compound & symmetry & system & theory & remark & atomic volume [Å³/atom] & experimental value \\
\hline
Zr4RuPd & P4/mmm & - & r2SCAN & - & 19.5 & - \\
LiTiIrSn & F-43m, #216 & - & r2SCAN & - & 15.4 & - \\
BaLaAu2Sn2 & P-3m1 & +0.5% uniaxial strain along [0001] & PBEsol & - & 27.7 & - \\
Fe$_2$NiPb & F-43m, #216 & - & r2SCAN-L & - & 14.4 & - \\
MgZn$_2$Be$_3$As$_3$H$_3$ & R3, #146 & - & SOGGA & - & 12.3 & - \\
magnesium metavanadate (MgV$_2$O$_6$) & P2$_1$, #4 & - & r2SCAN & - & 11.2 & MgV2O6 (C2/m): volume 11.28 Å³/atom (diffraction) \\
K$_3$Tl$_3$HgBr$_8$ & R-3m, #166 & - & r2SCAN+rVV10 & - & 37.0 & - \\
Ge$_2$Si$_{11}$C & Imm2, #44 & 6 GPa & PBEsol & - & 17.7 & - \\
Co7Pt & Fm-3m & - & MEAM (force field) & - & 12.1 & - \\
L12 Au$_3$Cu & - & +2% (110) biaxial strain & PBEsol & - & 16.2 & unstrained Au3Cu (Pm-3m): volume 15.76 Å³/atom (diffraction) \\
CaZn & Pm-3m, #221 & - & HSE06 & - & 25.6 & - \\
Nb$_2$Sn$_3$S$_{10}$ & C2/m, #12 & - & r2SCAN+D3(BJ) & - & 22.4 & - \\
SrLa$_7$Cr$_4$Ru$_4$O$_{24}$ & Pm, #6 & - & r2SCAN & - & 12.1 & - \\
AgErTe$_2$ & R-3m, #166 & - & r2SCAN & doubtful: the cell isn't fully relaxed & 28.9 & - \\
theta-copper dialuminide & - & - & r2SCAN & - & 14.4 & volume 14.96 Å³/atom (diffraction) \\
Cr$_2$Mn$_2$Ir$_3$Pt & Pmm2, #25 & - & r2SCAN & - & 13.9 & - \\
Ca$_2$Ni$_3$RhP$_4$ & P-4m2, #115 & - & r2SCAN & - & 14.7 & - \\
Zn2VSe2S2 & C2 & 1 + 1 superlattice & PBEsol & - & 21.7 & - \\
MoPt$_2$Se$_5$Te & Cm, #8 & uniaxial [010] strain of +0.75% & optPBE-vdW & - & 24.4 & - \\
PdNi$_2$Si$_4$ & R-3m, #166 & - & r2SCAN & - & 13.6 & - \\
Ir3Si & I4/mcm & -3% biaxial strain in the (110) plane & PBEsol & - & 13.2 & - \\
ordered Ba$_{0.25}$Sr$_{0.5}$Ca$_{0.25}$O & Cmmm, #65 & - & MS2 & - & 17.3 & - \\
GaB$_2$P$_3$ & P3m1, #156 & +1.6% (0001) biaxial strain & HSE06 & - & 14.6 & - \\
Nb$_3$In$_6$Si & P4bm, #100 & - & r2SCAN & - & 22.4 & - \\
Ag2RuCl6 & P-1 & - & r2SCAN+rVV10 & - & 22.0 & - \\
tetragonal scheelite bismuth vanadate & - & - & PBEsol & - & 12.6 & BiVO4 (Pbcn): volume 13.51 Å³/atom (diffraction) \\
La$_6$Pd$_6$P$_{17}$ & I-43m, #217 & - & r2SCAN & - & 19.8 & volume 19.46 Å³/atom (diffraction) \\
stannite copper cadmium tin selenide & - & uniaxial [001] strain of +1.5% & HSE06 & - & 24.9 & unstrained Cu2CdSnSe4 (I-42m): volume 24.26 Å³/atom (diffraction) \\
TaTi & P4/nmm, #129 & superlattice with a 2 + 2 repeat & LDA & - & 16.6 & - \\
NiCo$_2$Mn$_3$(PO$_4$)$_6$ & P1, #1 & - & r2SCAN+U & - & 11.5 & - \\
V$_3$Mo$_2$Re$_4$N$_8$ & P31m, #157 & - & r2SCAN & - & 10.2 & - \\
ScSbTe3 & Pnma & - & r2SCAN+D4 & - & 32.7 & - \\